Formula	Space group	Case	Functional	Remark	Result	experimental value
Sc3CBi	#221	-	r²SCAN	metallic, and in good metals electrons carry most of the heat	Pugh ratio (K/G) 1.37; longitudinal sound velocity 5.61 km s⁻¹; transverse speed of sound 3.41 km s⁻¹; Debye velocity 3.77 km s⁻¹; Debye temperature θ_D 420 K; minimum lattice contribution to the thermal conductivity 0.97 W/mK	-
BaCu2As2	#139	-	r²SCAN	-	T_c using a Morel–Anderson pseudopotential μ* of 0.10 6.6 K; T_c using a Morel–Anderson pseudopotential μ* of 0.16 4.7 K	-
ScRh2Sb	Fm-3m	-	r²SCAN	-	mean atomic volume 16.5 A^3/atom	-
YNi2P2	#139	-	r²SCAN	-	Y 4d PDOS at E_F (states/eV/Y atom) 0.29; Ni 3d PDOS at E_F (states/eV/Ni atom) 0.36; P 3p PDOS at E_F (states/eV/P atom) 0.18	-
(100)-oriented CrTiTaO6 surface	#102	outermost layer 3 O, subsurface CrTiTa	r2SCAN+U	-	energy of filled surface states above the top of the valence band 0.41 eV; direction-averaged surface stress (tensile positive) 0.4 N/m	-
CoIn2Te4	P-3m1	-	HSE06	-	calculated electronic band gap 0.00 eV	-
Zn3Fe2O7	#36	-	r2SCAN+U	-	electron effective mass 6.10 m_0	-
Ta2V3Mo	#166	-	r²SCAN	-	DOS within ~0.2 eV of E_F 0.477 states/eV per atom; direction-averaged Drude plasma frequency 3.283 eV; basal-plane Drude plasma energy ħω_p 3.050 eV; Drude plasma energy ħω_p along the c axis 3.706 eV; mean ρ_0 × λ over crystal directions 24.18 10⁻¹⁶ Ω m²; ρλ figure of merit for basal-plane transport 26.58 10⁻¹⁶ Ω m²	-
MnH2S2	#12	-	r2SCAN+rVV10	-	average QTAIM atomic volume of Mn 8.8 Å^3; average QTAIM atomic volume of H 10.2 Å^3; average QTAIM atomic volume of S 25.2 Å^3	-
ZrMn2Al5	#139	-	r²SCAN	-	V_zz(Zr) 0.26 ×10²¹ V/m²; η_Q(Zr) 0.00; size of the Zr NMR quadrupolar coupling C_Q 1.09 MHz; maximum zirconium nuclear quadrupole resonance (NQR) frequency 0.328 MHz; V_zz(Mn) 2.79 ×10²¹ V/m²; η_Q(Mn) 0.00	-
Fe3Pt	#139	-	r²SCAN	-	mean atomic volume 13.1 A^3/atom	Fe3Pt (Pm-3m): volume 14.49 Å³/atom (diffraction)
NbMoS3Se	#156	uniaxial [11-20] strain of -0.75%	HSEsol	-	DOS within ~0.2 eV of E_F 0.375 states/eV per atom	-
RbBSe3	#14	-	HSE06	-	calculated smallest valence-to-conduction band separation at the same k-point 2.63 eV; calculated E_gap with SO coupling 2.52 eV	-
Sc5Mg4Al	#123	-	r²SCAN	-	Sc 3d PDOS at E_F (states/eV/Sc atom) 1.19; Al 3p PDOS at E_F (states/eV/Al atom) 0.22	-
ordered Mg0.25Cd0.25Zn0.5S	#160	uniaxial [11-20] strain of -1.2%	B1WC	-	calculated electronic band gap 2.63 eV	-
La2Pd2Al	C2/c	-	r²SCAN	-	size of the Pd NMR quadrupolar coupling C_Q 271 MHz; maximum palladium nuclear quadrupole resonance (NQR) frequency 81.1 MHz; V_zz(Al) -0.60 ×10²¹ V/m²; η_Q(Al) 0.08; size of the Al NMR quadrupolar coupling C_Q 2.13 MHz; maximum aluminum nuclear quadrupole resonance (NQR) frequency 0.637 MHz	-
MoIr/Cd2SeTe (110) contact	-	-	r2SCAN with HSE06 band edges	this method failed its lab check	electron Schottky barrier -0.32 eV; hole Schottky barrier 1.42 eV	-
B1 indium arsenide	-	Sc substituting for In (Sc_In), 1 out of 16	r²SCAN	-	a-axis length 5.675 Å; mean distance between the dopant and its 6 nearest neighbours 2.808 Å; relative change in volume per atom -0.481 %	-
Zr8Sn2Sb	#12	-	r²SCAN	-	optical reflectivity R at 450 nm 51 %; optical reflectivity R at 550 nm 53 %; optical reflectivity R at 633 nm 56 %; optical reflectivity R at 650 nm 57 %	-
Tl2Mn3O8	#12	-	HSE06	-	calculated smallest valence-to-conduction band separation at the same k-point 0.82 eV	-
Ti6Rh5Cu	#71	-	r²SCAN	-	mean atomic volume 14.6 A^3/atom	-
SrPd3Si	#74	-	r²SCAN	-	per-atom electron population of the occupied Pd(4d) states 9.4; mean energy of the filled palladium 4d states measured from the Fermi level -3.07 eV; per-atom electron population of the occupied Si(3p) states 3.0; mean energy of the filled silicon 3p states measured from the Fermi level -3.40 eV	-
Zn2SbNi3O8	#166	-	PBEsol+SOC	not the ground state	net magnetic moment μ 0.36 μB per atom	-
orthorhombic yttrium fluoride	-	N hopping between interstitial positions, q = -3	r²SCAN	r2SCAN's barrier changed by +0.31 eV from the smaller supercell to the larger, so it may not be converged in the cell's size	migration energy (E_m) parallel to [0 0 1] 1.58 eV; upper-bound migration barrier for 2D percolation within the (1 0 0) plane 1.77 eV; upper-bound estimate of the three-dimensional migration energy barrier 2.09 eV	-